Computed values

compound	symmetry	functional	result	measured
Mn2AuC	No. 166	r2SCAN+SOC	magnetocrystalline anisotropy constant -2.49 MJ/m³; magnetocrystalline energy -0.38 meV per magnetic atom	-
VNiPd14	P4/mmm	r2SCAN+SOC	magnetocrystalline anisotropy constant 0.25 MJ/m³; magnetocrystalline energy 0.18 meV per magnetic atom; net spin magnetization 0.09 T	-
NiRhPt2	No. 139	r2SCAN+SOC	magnetocrystalline anisotropy constant 5.81 MJ/m³; magnetocrystalline energy 1.0 meV per magnetic atom; μ₀H_K 28 T; magnetic hardness parameter 5.10; BH_max limit 56 kJ/m³; net spin magnetization 0.53 T	-
Fe3CoGa	No. 8	r2SCAN+SOC	magnetocrystalline anisotropy constant 0.22 MJ/m³; magnetocrystalline energy 0.021 meV per magnetic atom; μ₀H_K 0.30 T; magnetic hardness parameter 0.28; BH_max limit 370 kJ/m³; net spin magnetization 1.85 T	-
VCo7	No. 187	r2SCAN+SOC	magnetocrystalline anisotropy constant 0.77 MJ/m³; magnetocrystalline energy 0.052 meV per magnetic atom; μ₀H_K 1.6 T; magnetic hardness parameter 0.82; BH_max limit 286 kJ/m³; net spin magnetization 1.20 T	-
FrMnAtO6	P312	r2SCAN+SOC	magnetocrystalline anisotropy constant 0.18 MJ/m³; magnetocrystalline energy 0.18 meV per magnetic atom	-
Fe7Co	Pmmm	r2SCAN+SOC	magnetocrystalline anisotropy constant 0.21 MJ/m³; magnetocrystalline energy 0.015 meV per magnetic atom; μ₀H_K 0.21 T; magnetic hardness parameter 0.20; BH_max limit 392 kJ/m³; net spin magnetization 2.55 T	-
ScHf2Co9	No. 166	r2SCAN+SOC	magnetocrystalline anisotropy constant 1.62 MJ/m³; magnetocrystalline energy 0.18 meV per magnetic atom; μ₀H_K 4.8 T; magnetic hardness parameter 1.67; BH_max limit 146 kJ/m³; net spin magnetization 0.86 T	-
Y2Ni16Ga	No. 160	r2SCAN+SOC	magnetocrystalline anisotropy constant 0.52 MJ/m³; magnetocrystalline energy 0.048 meV per magnetic atom; μ₀H_K 4.0 T; magnetic hardness parameter 2.46; BH_max limit 21 kJ/m³; net spin magnetization 0.33 T	-
Nb2MnAl3	P63/mmc	r2SCAN+SOC	magnetocrystalline anisotropy constant -1.52 MJ/m³; magnetocrystalline energy -0.89 meV per magnetic atom	-
AgCrSe2	No. 160	r2SCAN+SOC	magnetocrystalline anisotropy constant -0.092 MJ/m³; magnetocrystalline energy -0.046 meV per magnetic atom; net spin magnetization 0.44 T	saturation moment per atom 0.7 μB (hexagonal delafossite-type, polar R3m, single crystal, in a saturating field, pulsed-field magnetization)
La2Co2In	No. 71	r2SCAN+SOC	magnetocrystalline anisotropy constant 0.67 MJ/m³; magnetocrystalline energy 0.24 meV per magnetic atom	-
Cu2MnSnTe3S	Cm	r2SCAN+SOC	magnetocrystalline anisotropy constant 0.076 MJ/m³; magnetocrystalline energy 0.10 meV per magnetic atom	-
Pb2MnWO6	No. 225	r2SCAN+SOC	magnetocrystalline anisotropy constant -0.051 MJ/m³; magnetocrystalline energy -0.042 meV per magnetic atom	-
Ag2MnSnS4	No. 121	r2SCAN+SOC	magnetocrystalline anisotropy constant 0.037 MJ/m³; magnetocrystalline energy 0.044 meV per magnetic atom	-
FePdPtAg	No. 99	r2SCAN+SOC	magnetocrystalline anisotropy constant -6.06 MJ/m³; magnetocrystalline energy -2.3 meV per magnetic atom; net spin magnetization 0.76 T	-